Computed values

formula; symmetry; case; functional; volume [A^3/atom]; measured
C₁₃H₁₇N₃O; Cc; -; r2SCAN+rVV10; 8; -
F6 Na3 Ni1; P2₁/c; -; r2SCAN+U; 12; volume 12.11 Å³/atom (diffraction)
Cu2 Rh3 Sb1; P3̄m1; -; r2SCAN; 14; -
half-Heusler LuNiSb; -; at 12 GPa; PET-OMAD-S (machine-learned potential); 18; LuNiSb (F-43m) at ambient pressure: volume 20.04 Å³/atom (diffraction)